Computed values

We ran B1WC on CdCs2F6Zn in No. 123 (at 3 GPa) and found that its calculated bandgap is 5.14 eV. When a Ba-on-K substitution in BeK4P2 in No. 166 (site 6c at 0 0 0.21) is calculated with r2SCAN+rVV10 with HSE06 band edges (remark: further charges may be stable), the trap level E_t − E_v (+1/0) is 1.81 eV and the trap depth E_c − E_t (+1/0) is 0.08 eV. We ran HSE06 hybrid DFT on O8P2V3 in No. 64 and found that its E_form is -2.50 eV atom⁻¹. We ran r2SCAN meta-GGA on KBaPO4 in Pnma and found that its E_hull is 0.0 meV/atom, its crystal binding energy relative to isolated atoms is 5.41 eV atom⁻¹ and its theoretical density is 4.13 g/cm^3. In experiments on KBaPO4 (Pnma), the density is 4.14 g/cm³ (Eu-doped). We ran Stillinger-Weber (force field) on Zn2TeSe in Cm (+1.6% biaxial strain in the (001) plane) and found that its cell volume per atom is 33.5 A^3/atom. We ran HSE06 hybrid DFT on the (001) surface of CdZnGe2As4 in I-4 (ending in half a plane of CdGe over 2 As, from the bulk band edges) and found that its E_vac − E_CBM is 3.85 eV. When C3H7CdNO6 in No. 33 is calculated with r2SCAN+rVV10 shifted to the HSE06 gap, the refractive index in the long-wavelength limit is 1.59, the high-frequency dielectric constant is 2.53, the optical constant n at 589 nm is 1.61, the Δn(λ → ∞) is 0.009, the optical anisotropy Δn (589 nm) is 0.009 and the V_d is 56. We ran r2SCAN with spin–orbit coupling on GeKTe3V in No. 11 and found that its spin-only saturation magnetization μ₀M_s is 0.13 T. When Fm-3m Ag(111) on P-421c Pd4S(100) is calculated with r2SCAN+rVV10, the separation work is 2.90 J m⁻², the shortest film–substrate distance is 2.72 Å and the contact potential difference Φ(Ag) − Φ(Pd4S) is -0.300 eV. When mobile electrons in AgCoS2 in No. 166 is calculated with HSE06 with spin–orbit coupling, the S (900 K, doping 1e+18 cm⁻³) is -719 μV K⁻¹, the S (900 K, doping 1e+19 cm⁻³) is -528 μV K⁻¹, the S (900 K, doping 1e+20 cm⁻³) is -333 μV K⁻¹ and the S (900 K, doping 1e+21 cm⁻³) is -164 μV K⁻¹. When MgZn2-type Re2Zr is calculated with r2SCAN meta-GGA, the phonon cutoff energy is 30 meV. We ran r2SCAN meta-GGA on CdGa2S2Se2 in P1 and found that its directionally averaged hole effective mass (harmonic mean) is 0.776 m0, its isotropic shear modulus μ (Hill approximation) is 21.97 GPa, its E_VRH is 55.85 GPa, its isotropic Poisson ratio (VRH) is 0.271 and its isotropic aggregate V_P is 3.905 km/s. When B4Mn in No. 71 (+4.5% shear strain between [001] and [100]) is calculated with WC, the net magnetization is 0.10 μB/atom. We ran r2SCAN meta-GGA on ScF3 in Pm-3m and found that its high-frequency dielectric constant is 2.12, its lattice contribution to the static dielectric constant is 5.29, its index of refraction is 1.46, its birefringence is 0.000, its sub-bandgap reflectance is 0.035 and its electronic dipole polarizability is 4.25 Å³ per formula unit. Measurements on it find a refractive index of 1.4 (single crystal, refractometry at 589 nm). When mobile electrons in GeO6Si2 in No. 15 is calculated with HSE06 with spin–orbit coupling, the S (900 K, doping 1e+18 cm⁻³) is -558 μV K⁻¹, the S (900 K, doping 1e+19 cm⁻³) is -361 μV K⁻¹ and the S (900 K, doping 1e+20 cm⁻³) is -176 μV K⁻¹. When PSc2Sn in No. 166 is calculated with r2SCAN meta-GGA, the G is 43 GPa and the modulus of elasticity in tension is 109 GPa.